Simulation summary

We ran HSE06 on trigonal PbGaTaO6 (lead gallium tantalum oxide) (P312) and found that its computed lowest direct bandgap is 2.89 eV.

When rhombohedral K2Ni3O4 (potassium nickel oxide) (R-3m) is calculated with r2SCAN, the computed lowest direct bandgap is 1.35 eV.

We ran HSEsol on cubic CdBe3S4 (cadmium beryllium sulfide) (P-43m) and found that its computed lowest direct bandgap is 4.02 eV, its theoretical density is 3.37 g cm⁻³ and its energy above the lowest-energy combination of other phases is 108 meV per atom.

We ran HSE06 on orthorhombic La2YWN5 (lanthanum yttrium tungsten nitride) (Fmmm) and found that its computed lowest direct bandgap is 1.48 eV.

We ran HSE06 on SnBr2 (Pnnm) and found that its computed lowest direct bandgap is 2.31 eV. Experiment gives SnBr2 (Pnma) a band gap of 3.4 eV (powder, 300 K, diffuse reflectance).

When cubic barium stannate is calculated with HSE06, the computed lowest direct bandgap is 2.95 eV and the computed energy gap including spin-orbit interaction is 2.51 eV. In the lab, it shows a smallest direct gap of 3.5 eV (cubic perovskite, approximate) and a band gap of 2.99 eV (cubic perovskite, single crystal, 300 K, optical absorption).

We ran HSE06 on TlSe-type thallium monosulfide and found that its computed lowest direct bandgap is 1.48 eV and its computed energy gap including spin-orbit interaction is 1.04 eV. Experiment gives it a band gap of 0.96 eV (single crystal, thermal gap from intrinsic conductivity normal to the cleavage plane). Experiment gives TlS (TlS II, α-NaFeO2 type, R-3m) an optical gap of 1.0 eV (298 K, metastable high-pressure phase, measured at ambient pressure; approximate, ±0.1 eV, optical absorption).

We ran HSE06 on cubic cesium platinum iodide (Fm-3m) and found that its computed lowest direct bandgap is 1.18 eV. In the lab, Cs2PtI6 (Fm-3m) shows an optical gap of 1.3 eV (powder, UV-vis-NIR with integrating sphere).

We ran HSE06 on tetragonal Al2SnTe4 (aluminum tin telluride) (I4) and found that its computed lowest direct bandgap is 1.73 eV.

When monoclinic Li2ZnF4 (lithium zinc fluoride) (C2/m) is calculated with HSE06, the computed lowest direct bandgap is 7.68 eV.

When orthorhombic CaSn2F6 (calcium tin fluoride) (Pnnm) is calculated with PBE, the computed lowest direct bandgap is 4.08 eV.

We ran HSE06 on LiCuS (P4/nmm) and found that its computed lowest direct bandgap is 2.56 eV.

We ran r2SCAN on rhombohedral KCd4P3 (potassium cadmium phosphide) (R-3m) and found that its computed lowest direct bandgap is 0.34 eV.

We ran HSE06 on orthorhombic RhPS (Pca21) and found that its computed lowest direct bandgap is 2.56 eV, its theoretical density is 6.18 g cm⁻³ and its energy above the lowest-energy combination of other phases is -226 meV per atom. In the lab, RhPS (pyrite type) shows a density of 6.14 g/cm³ (298 K, X-ray density).

When orthorhombic TlAuF4 (thallium gold fluoride) (Immm) is calculated with HSE06, the computed lowest direct bandgap is 3.66 eV.

When cubic double perovskite Ba2YBiO6 is calculated with HSE06, the computed lowest direct bandgap is 3.94 eV.

We ran PBE on BeTiO3 (R-3c) and found that its computed lowest direct bandgap is 2.43 eV.

We ran HSE06 on orthorhombic TlBiF4 (thallium bismuth fluoride) (Immm) and found that its computed lowest direct bandgap is 4.79 eV.

When rhombohedral cadmium cyanamide (R-3m) is calculated with HSE06, the computed lowest direct bandgap is 3.68 eV, the theoretical density is 4.75 g cm⁻³ and the energy above the lowest-energy combination of other phases is 99 meV per atom.

We ran HSEsol on tetragonal NaAlSe2 (sodium aluminum selenide) (I4/mcm) and found that its computed lowest direct bandgap is 3.58 eV, its theoretical density is 3.87 g cm⁻³ and its energy above the lowest-energy combination of other phases is 8 meV per atom.

When rhombohedral Sc2ZrC2Cl2 (R-3m) is calculated with HSE06, the computed lowest direct bandgap is 0.60 eV.

We ran HSE06 on GaAlN2 (Pmn21) and found that its computed lowest direct bandgap is 4.10 eV, its theoretical density is 4.76 g cm⁻³ and its energy above the lowest-energy combination of other phases is 19 meV per atom.

When monoclinic copper(II) chloride (Cc) is calculated with r²SCAN+rVV10, the computed lowest direct bandgap is 0.93 eV.

When rhombohedral K4CdP2 (potassium cadmium phosphide) (R-3m) is calculated with HSE06, the computed lowest direct bandgap is 1.62 eV.